Formula, Space group, System, Method, Remark, Result, experiment
chalcopyrite CdSiSb₂, -, -, r²SCAN+rVV10, -, hull distance 79 meV/atom; cohesion energy 2.90 eV per atom; density ρ 5.33 g/cm3; DFT+SOC formation energy 0.039 eV per atom, -
Cs₉K₃Mn₂W₄O₂₄, "P1̄, no. 2", -, r²SCAN+U, the magnetic order is undecided, magnetic moment 0.05 Bohr magnetons per atom, -
Sb₄Te₃, "C2/m, no. 12", "P-for-Te substitution (P_Te) (site 2 of 3), sublattice concentration 1/18", rVV10, -, energy of substitution 0.72 eV, -
Hf₃O₃N₂, "Cm, no. 8", -, DFT (r2SCAN), -, highest LO frequency of the IR-active modes 865 cm^-1, -
CuPtF₆, "P1̄, no. 2", -, r²SCAN shifted to the HSE06 gap, -, long-wavelength index of refraction 1.81; ion-clamped dielectric constant 3.26; index of refraction at 589 nm 1.86; long-wavelength birefringence 0.059; optical anisotropy Δn (589 nm) 0.070; Abbe number Vd 20, -
FrMn₂F₆, "Fd3̄m, no. 227", -, r²SCAN+U, -, magnetic moment 1.00 Bohr magnetons per atom, -
MgAt2, P-3m1, -, rev-vdW-DF2, -, lowest optical-branch frequency at the BZ center (negative for an imaginary mode) 47.19 cm^-1, -
UFe₂Ge₂, "I4/mmm, no. 139", -, DFT (r2SCAN), -, U 6d partial density of states at the Fermi level per eV per U atom 0.43; U 5f partial density of states at the Fermi level per eV per U atom 0.94; Fe 3d partial density of states at the Fermi level per eV per Fe atom 0.57; Ge 4s partial density of states at the Fermi level per eV per Ge atom 0.014; Ge 4p partial density of states at the Fermi level per eV per Ge atom 0.15, -
pyrochlore La₂Zr₂O₇, -, conduction electrons, r²SCAN+SOC, -, Seebeck coefficient S at T = 600 K and doping concentration 1e+18 cm⁻³ -680 uV/K; Seebeck coefficient S at T = 600 K and doping concentration 1e+19 cm⁻³ -482 uV/K; Seebeck coefficient S at T = 600 K and doping concentration 1e+20 cm⁻³ -294 uV/K; Seebeck coefficient S at T = 600 K and doping concentration 1e+21 cm⁻³ -149 uV/K, -
Bi₂InS₄Cl, "C2/m, no. 12", -, r²SCAN+rVV10, -, rigidity modulus 28.3 GPa; elastic modulus (E) 71.3 GPa; Poisson coefficient 0.26; density ρ 6.23 g/cm3; hydrostatic bulk modulus 43.0 GPa; elastic anisotropy (universal index) 1.1, -
MnPd₄In₃, "P4/mmm, no. 123", -, DFT (r2SCAN), -, Mn–Pd nearest-neighbor distance 2.78 Å; Pd–In nearest-neighbor distance 2.78 Å, -
NaLiCu₂O₄, "Cm, no. 8", -, hybrid DFT (HSE06), -, calculated bandgap 2.06 eV, -
MgHfIrIn, F-43m, -, hybrid DFT (HSE06), -, cell volume per atom 18.1 Å3/atom, -
ScTiS, "P4/nmm, no. 129", -, DFT (r2SCAN), "metallic, and in good metals electrons carry most of the heat", B/G 1.54; longitudinal sound velocity 7.05 km s⁻¹; shear wave velocity 4.16 km s⁻¹; Debye sound velocity vD 4.61 km s⁻¹; Debye temperature (ΘD) 522 K; minimum lattice thermal conductivity κ_min 1.2 W/m-K, -
Mn₃Pt, "Pm3̄m, no. 221", -, DFT (PBEsol), -, average DOS within approximately ±0.4 eV of the Fermi level 1.315 states/eV per atom; spin polarization P close to the Fermi level 10.93 %; maximum local spin moment 0.622 μB, "ordered moment 3 μB (for Mn, give or take 0.3, at 77 K, by neutron diffraction, on a powder)"
K₂CdPb, "Cmcm, no. 63", conduction electrons, HSE06+SOC, -, peak thermoelectric power factor per relaxation time at 300 K for a thermopower magnitude of 100 μV/K or more 6.6 ×10¹⁰ W/(m K² s), -